First-principles data

compound; space group; system; theory; remark; result; experiment
IrRhSr2Zn6; R-3m, #166; -; DFT-r2SCAN; -; "bare conduction-electron plasma energy E_p 3.48 eV; lowest bare plasma energy over all polarisations 3.19 eV; lowest-energy plasmon 11.97 eV; solar absorptance α_s (opaque) 53 %; luminous transmittance of a 10 nm thick film 41 %; hyperbolic window width 0.00 eV"; -
Pd2SnZr; Fm-3m, #225; -; DFT-r2SCAN; -; "reflectance at 450 nm 42 %; reflectance at 550 nm 42 %; reflectance at 633 nm 44 %; reflectance at 650 nm 44 %"; -
SrAs3; C2/m; -; r2SCAN+rVV10; may be too low, without LO-TO splitting; ω_max 251 cm⁻¹; -
Pt3Bi2S2; I213; neutral Pt vacancy; DFT-r2SCAN; -; change in total cell magnetization due to one vacancy 0.00 μ_B; -
AsBa2BiHg; Cmc2_1, #36; -; r2SCAN+rVV10; -; average volume per atom 35 Å³/atom; -
Ag2O11Ta4; R-3c, #167; substitutional tungsten impurity at the tantalum site, site 6b at 0 0 0; DD-RSH-CAM; -; "E(+/0) - E_VBM 3.58 eV; donor ionization energy (+/0) 1.51 eV; acceptor ionization energy (0/-) 3.88 eV; E_CBM - E(0/-) 1.22 eV; E(-/2-) - E_VBM 4.40 eV; E_CBM - E(-/2-) 0.69 eV"; -
Cd4Te3Se; Pmm2; holes; HSE06 + spin-orbit coupling; -; "Seebeck coefficient at 600 K and a carrier concentration of 1e+18 cm⁻³ 558 μV K⁻¹; Seebeck coefficient at 600 K and a carrier concentration of 1e+19 cm⁻³ 363 μV K⁻¹; Seebeck coefficient at 600 K and a carrier concentration of 1e+20 cm⁻³ 188 μV K⁻¹; Seebeck coefficient at 600 K and a carrier concentration of 1e+21 cm⁻³ 55 μV K⁻¹"; -
Co2Pd2Pt5; P-1, #2; -; DFT-r2SCAN; -; DOS at the Fermi level 0.83 per eV per atom; -
Co4TaZr; F-43m, #216; substitutional yttrium impurity at the zirconium site, 1 in 4; GAM; -; "density of states N(E) averaged over approximately E_F ± 0.4 eV 1.516 states/eV per atom; spin polarization around the Fermi energy -31.41 %; net spin magnetisation per cell 17.46 μ_B; highest spin magnetic moment among all atomic sites 1.402 μ_B"; -
RbKPoSe4; Cm; -; r2SCAN+rVV10; -; "electron density-of-states effective mass 1.6 m_0; N_C (300 K) 5.3e+19 cm^-3; energy difference between the first and second conduction bands 0.67 eV; effective mass (holes) 0.56 m_0; m_h* (DOS) 0.66 m_0; effective density of states at the valence band edge at 300 K 1.4e+19 cm^-3"; -
F2Mg; Pbcn, #60; -; DFT-r2SCAN; -; formation energy per atom -3.8 eV/atom; F2Mg (sellaite, P42/mnm): formation enthalpy = -1102 kJ/mol (298 K)
F6KPuTl2; P-1, #2; -; r2SCAN+U; -; "energy above the convex hull 75 meV/atom; density 6.51 g/cm^3"; -
Pt2Si2U; P4/nmm, #129; -; DFT-r2SCAN; -; theoretical band gap with SOC 0.00 eV; band gap = 0 eV (a metal, no gap)
Ag4Pd5Y; Cmmm, #65; -; DFT-r2SCAN; -; "density 10.43 g/cm^3; decomposition energy ΔE_d (compound minus competing phases) 14 meV/atom; crystal binding energy relative to isolated atoms 3.99 eV/atom; DOS at E_F 0.26 per eV per atom"; -
AuNiSn4; P4/mmm, #123; -; DFT (LDA); -; average volume per atom 22 Å³/atom; -
Ag2KS4Sb; I-42m, #121; n-type carriers; HSE06 + spin-orbit coupling; -; "(PF/τ)_max (300 K) 2.1 ×10¹⁰ W/(m K² s); (PF/τ)_max (600 K) 5.5 ×10¹⁰ W/(m K² s); (PF/τ)_max (900 K) 9.2 ×10¹⁰ W/(m K² s)"; -
B4CeOs4; P4_2/n, #86; -; DFT-r2SCAN; -; "G-modulus 132 GPa; tensile modulus 341 GPa; transverse contraction ratio 0.29; density 13.8 g/cm^3; bulk modulus B 270 GPa; universal anisotropy index A^U 0.44"; -
K3TbGe3O8(OH)2; Pnma; -; DFT-r2SCAN; -; electron effective mass m* 0.48 m_0; -
Sr2NbWO6; Fm-3m; -; r2SCAN+U; -; formation energy per atom -2.9 eV/atom; -
CdMoTeO6; P-421m; F on O's site, site 4e at 0.18 0.68 0.43; r2SCAN+rVV10 with HSE06 band edges; further charges may be stable; "E(+/0) - E_VBM 2.96 eV; donor ionization energy (+/0) 1.36 eV"; -
CdTe5Zn4; P3m1, #156; -1% biaxial strain in the (0001) plane; DFT-PBEsol; -; lowest q = 0 optical phonon frequency ν_opt (minus sign if imaginary) 15.09 cm⁻¹; -
Sc3SiSe2; C2/c; neutral H interstitial, 36-atom cell, from the pure elements; DFT-PBEsol; -; energy of formation 0.2 eV; -
Ag4Ca2Ga3Zn; P-4m2, #115; -; DFT-r2SCAN; -; DOS at the Fermi level 0.49 per eV per atom; -
Al3GePu2; R-3m, #166; -; DFT-r2SCAN; -; "electric field gradient V_zz at Al 1.96 ×10²¹ V/m²; asymmetry parameter of the electric field gradient at Al 0.62; absolute value of eQV_zz/h at the aluminum nucleus 6.94 MHz; position of the highest-frequency peak in the aluminum NQR spectrum 1.96 MHz; electric field gradient V_zz at Ge 5.52 ×10²¹ V/m²; asymmetry parameter of the electric field gradient at Ge 0.20"; -